Computed values

cubic LaPt2(100)/cubic BaO(100) interface
functional: r2SCAN+rVV10 with HSE06 band edges
remark: this method failed a lab check: a barrier's change between two metals on one substrate
E_c − E_F at the interface: 0.124 eV
E_F − E_v at the interface: 3.10 eV

CaTa2O6 in C2/m, no. 12
functional: PET-OMAD-S (machine-learned potential)
B_0: 101 GPa

NbVW14 in Cmmm, no. 65
functional: r²SCAN
electric field gradient V_zz at Nb: 0.68 ×10²¹ V/m²
EFG asymmetry parameter η at the Nb site: 0.54
absolute value of the nuclear quadrupole coupling constant of niobium: 5.28 MHz
maximum niobium nuclear quadrupole resonance (NQR) frequency: 0.859 MHz
electric field gradient V_zz at V: -1.03 ×10²¹ V/m²
EFG asymmetry parameter η at the V site: 0.56

SrInF5 in C2/c, no. 15
functional: HSE
calculated VBM–CBM gap: 6.85 eV

Ti6Ga2N in P4/mmm, no. 123
functional: r²SCAN
net magnetization: 0.00 μB/atom

B2AsP in P-4m2, no. 115
functional: r2SCAN+rVV10
net magnetization: 0.00 μB/atom

TiCuAl in Cmcm, no. 63
functional: r²SCAN
average Bader volume of Ti: 11.7 Å^3
average Bader volume of Cu: 17.3 Å^3
average Bader volume of Al: 13.9 Å^3

ScPdGa2 in Cmcm, no. 63, (001) slab, top layer Ga, then ScPd
functional: r²SCAN
tensile surface stress τ averaged over in-plane directions: 1.5 N/m

ZrNb3C2N2 in P4/mmm, no. 123, Ti-for-Zr substitution (Ti_Zr), 1 in every 4 substituted
functional: r²SCAN
a-axis lattice constant: 3.158 Å
cell length c: 8.975 Å
mean dopant–neighbour distance over the 6 closest atoms: 2.190 Å
relative variation of the volume per atom: -1.447 %

Sr2YTaO6 in P21/c, N on O's site, site 4e at 0.35 0.23 0.04
functional: HSE
remark: further charges may be stable
(3+/2+) CTL above the VBM: 1.27 eV
(3+/2+) CTL below the CBM: 4.21 eV
(2+/0) CTL above the VBM: 1.96 eV
(2+/0) CTL below the CBM: 3.51 eV
(0/1−) CTL above the VBM: 2.19 eV
(0/1−) CTL below the CBM: 3.29 eV

Ca3Ga2Sn2SiO12 in I41/acd
functional: r²SCAN
one-dimensional r.m.s. amplitude of vibration of calcium atoms at 298 K: 0.077 Å
one-dimensional r.m.s. amplitude of vibration of gallium atoms at 298 K: 0.063 Å
one-dimensional r.m.s. amplitude of vibration of tin atoms at 298 K: 0.058 Å
one-dimensional r.m.s. amplitude of vibration of silicon atoms at 298 K: 0.059 Å
one-dimensional r.m.s. amplitude of vibration of oxygen atoms at 298 K: 0.075 Å

CaAgZnIn in F-43m, no. 216
functional: r²SCAN
average Bader volume of Ca: 13.4 Å^3
average Bader volume of Ag: 24.0 Å^3
average Bader volume of Zn: 21.1 Å^3
average Bader volume of In: 25.0 Å^3

InTe in R3m, no. 160
functional: HSE
calculated direct gap E_g^dir: 1.02 eV
calculated E_g (with SOC): 0.91 eV
calculated lowest direct bandgap including spin-orbit interaction: 0.91 eV
experiment: InTe (I4/mcm): band gap 0.22 eV (polycrystal, optical absorption); InTe (tetragonal TlSe-type, I4/mcm): band gap 0.4 eV (77 K, scanning tunnelling spectroscopy)

Hf3TaN4 in Pmm2, no. 25, +0.75% uniaxial deformation along [100]
functional: MACE-MPA-0 (machine-learned potential)
strain energy: 0.830 meV per atom
tension-positive uniaxial stress: 3.087 GPa

SrO2 in C2/c, no. 15, external pressure of 7.5 GPa
functional: SCAN+rVV10
calculated VBM–CBM gap: 3.41 eV

Ga2TeSe2 in I41md, no. 109
functional: r2SCAN+rVV10
m_h (∥ ab): 1.3 m₀
hole effective mass along [001]: 1.4 m₀

Zr2Co3Zn in R-3m
functional: r²SCAN
shear modulus μ: 62.9 GPa
Young's modulus E: 164 GPa
ν: 0.30
density: 7.98 g/cm^3
bulk modulus under hydrostatic loading: 133 GPa
Ranganathan–Ostoja-Starzewski anisotropy index: 0.49

Cs3Sn2Br7 in I4/mmm, no. 139
functional: r2SCAN+rVV10
d_NN(Sn–Br): 2.89 Å
d_NN(Cs–Br): 3.54 Å

AlZn/amorphous ZrO2 interface
functional: r²SCAN
remark: a learned potential made the glass
Φ_m,vac (separated metal slab): 4.158 eV
rigid work of separation: 1.755 J/m²

Na2TlPaTe4 in P2/m, no. 10
functional: r2SCAN+rVV10
electron effective mass along [010]: 4.5 m₀
conduction-band effective mass at 2° from [101]: 22 m₀

SrPt3Sn2 in P6/mmm, no. 191
functional: r²SCAN
real relative permittivity (n² − k²) at 633 nm: -7.2
dielectric loss factor ε″ at 633 nm wavelength: 13

In3BN2P2 in P3m1, no. 156
functional: PET-OMAD-S (machine-learned potential)
volume: 16.8 Å³/atom

Sn3Si3C4Ge2 in P3m1, no. 156, external pressure of 1 GPa
functional: HSE
average DOS within approximately ±0.4 eV of the Fermi level: 0.110 states/eV per atom

La2CaAl in P4/mmm, no. 123
functional: PBEsol+SOC
remark: doubtful: it includes the strain energy of another functional's geometry
formation energy per atom: -0.09 eV atom⁻¹

ZrV2Al5 in I4/mmm
functional: r²SCAN
interband contribution to ε_2 at 3 eV: 18
interband contribution to ε_2 at 5 eV: 13

BaZr4S8 in R-3m, no. 166
functional: HSE
calculated VBM–CBM gap: 0.00 eV

Ba8As4Br3Cl in R-3m
functional: r2SCAN+rVV10
formation energy per atom: -1.93 eV atom⁻¹

CsAl3P6O20 in Aea2, no. 41
functional: HSE
calculated VBM–CBM gap: 7.48 eV

KCd4Sb3 in R-3m, no. 166
functional: r2SCAN+rVV10
average net Bader charge per K atom: 0.78 e
average net Bader charge per Cd atom: 0.36 e
average net Bader charge per Sb atom: -0.74 e

ScZr2TiN4 in P2/m, no. 10
functional: r²SCAN
unscreened Drude plasma frequency ħω_p: 6.38 eV
smallest eigenvalue of the unscreened plasma frequency tensor: 6.03 eV
lowest-energy plasmon: 2.64 eV
transparency bandwidth above the plasmon resonance: 0.00 eV
−ε_1/ε_2 at 633 nm: 3.5
solar absorptivity of the opaque material: 26 %

Mn2GaGe in I4mm, no. 107
functional: HSE12s
remark: doubtful: it relaxed to a cell whose proportions differ from the given one's by over 8%
net magnetization: 2.15 μB/atom

CaMn2As2 in P-3m1, no. 164
functional: GW (G0W0 from r2SCAN)
calculated direct gap E_g^dir: 1.91 eV
calculated E_g (with SOC): 0.85 eV
QP renormalization factor Z_VBM: 0.73
quasiparticle residue at the bottom of the conduction band: 0.72